DFT results

We ran r2SCAN meta-GGA on Ti2GaC MAX phase and found that its shear modulus is 119 GPa, its Young's modulus is 283 GPa, its Poisson ratio is 0.19, its density is 5.41 g/cm³, its hydrostatic bulk modulus is 151 GPa and its universal anisotropy index is 0.03.

We ran DFT (PBEsol) on TiSiGe [Fdd2] (+2% uniaxial strain along [100]) and found that its density of states within about 0.2 eV of the Fermi level is 0.357 states/eV per atom and its uniaxial stress, positive in tension is 4.830 GPa.

When BaSr3Pd [Cmmm] is calculated with r2SCAN+rVV10, the energy of formation is -0.27 eV per atom.

When orthorhombic TiRuO4 [Cmmm, No. 65] (transition: Néel) is calculated with r2SCAN linear response, Monte Carlo, the Néel temperature by linear response is 211 K.

When triclinic CuS2C2O6Cl6 [P-1, No. 2] is calculated with r2SCAN+D3(BJ), the density of states within about 0.4 eV of the Fermi level is 0.246 states/eV per atom.

We ran HSE06 hybrid DFT on orthorhombic BeSeO3·H2O [P2_12_12_1, No. 19] and found that its computed least direct gap is 6.58 eV and its computed band gap with spin-orbit coupling is 6.57 eV.

When rhombohedral FeF3 is calculated with r2SCAN+U, the gap slope with pressure is -50.3 meV/GPa, the computed gap slope with log volume is 0.91 eV, the computed least direct gap slope with log volume is 0.91 eV, the log moment slope with log volume is -0.01 and the hydrostatic bulk modulus is 18.0 GPa. When it is measured, the bulk modulus is 14 GPa (time-of-flight neutron powder diffraction to 8.28 GPa).

When tetragonal Rh3Al [I4/mmm, No. 139] is calculated with DFT (PBEsol), the density of states within about 0.2 eV of the Fermi level is 0.849 states/eV per atom, the mean Fermi velocity is 2.235 10⁵ m/s, the Drude plasma energy (mean over directions) is 3.210 eV, the Drude plasma energy (in the basal plane) is 3.261 eV, the Drude plasma energy (along c) is 3.105 eV and the resistivity times mean free path, ρλ (mean over directions) is 15.35 10⁻¹⁶ Ω m².

When P-3m1 Li2CeP2(0001) on top of R-3m Bi2Te2Se(0001) is calculated with r2SCAN+rVV10, the work of separation is 0.395 J/m², the shortest distance across is 3.29 Å and the interface dipole is -0.733 eV.

We ran r2SCAN+U+rVV10 on Rb3V2Br9 [P63/mmc] and found that its Curie Weiss temperature is 3.7 K.

When a (010) film of W2Ga2Al7 (about 12 Å thick (on the ordered crystal's own axes), with Pb for the outermost Ga) is calculated with LDA (VWN), the density of states within about 0.2 eV of the Fermi level is 0.466 states/eV per atom.

We ran r2SCAN with HSE06 band edges on N on O's site in YBiO3 [Pnma] (site 8d at 0.18 0.57 0.66) and found that its transition level above valence band (+3/+2) is 0.34 eV, its transition level below conduction band (+3/+2) is 3.60 eV, its transition level above valence band (0/-1) is 0.80 eV and its transition level below conduction band (0/-1) is 3.14 eV.

We ran r2SCAN+rVV10 on tetragonal Cu7Ag3 [P4/mmm, No. 123] and found that its volume is 13.0 Å³ per atom.

When orthorhombic K2HgSnTe2Se2 [Fmm2, No. 42] is calculated with r2SCAN+rVV10, the mean electron mass is 0.37 electron masses.

We ran r2SCAN meta-GGA on CaTi2Pt2 [I4/mmm] and found that its shear modulus is 43.2 GPa, its Young's modulus is 116 GPa, its Poisson ratio is 0.34, its density is 8.70 g/cm³, its hydrostatic bulk modulus is 123 GPa and its universal anisotropy index is 0.10.

We ran r2SCAN+rVV10 on monoclinic Rb2SrThSe4 [P2/m, No. 10] and found that its energy above hull is 1 meV/atom, its cohesive energy is 4.56 eV/atom, its density is 5.01 g/cm³ and its formation energy with spin-orbit coupling is -1.966 eV/atom.

We ran r2SCAN meta-GGA on SrMgIn2 [Cmcm] and found that its volume is 28.3 Å³ per atom.

We ran r2SCAN meta-GGA on triclinic Pd8Si2S [P-1, No. 2] and found that its lattice constant a is 3.939 Å, its lattice constant b is 5.833 Å and its lattice constant c is 7.594 Å.

We ran r2SCAN+U on CsCrF6 [R-3m] and found that its electron mass (in the ab plane) is 16 m_e and its electron mass (along c) is 20 m_e.

When R-3m CuGaO2(01-12) on top of I-42d CdSnAs2(100) is calculated with r2SCAN+rVV10, the work of separation is 0.538 J/m², the shortest distance across is 2.39 Å and the interface dipole is -0.111 eV.

We ran r2SCAN meta-GGA on rhombohedral La4Zn3Al [R-3m, No. 166] and found that its wavelength (dip in reflectance) is 620 nm and its reflectance (dip in reflectance) is 59 %.

We ran r2SCAN+U+rVV10 on monoclinic FePtBr6 [C2/c, No. 15] and found that its energy of formation is -0.55 eV per atom.

When Bi3SbSe6 [P21/m] is calculated with r2SCAN meta-GGA, the mean electron mass is 0.21 electron masses.

When trigonal RbAlW2O8 [P-3m1, No. 164] is calculated with r2SCAN meta-GGA, the mean electron mass is 5.70 electron masses.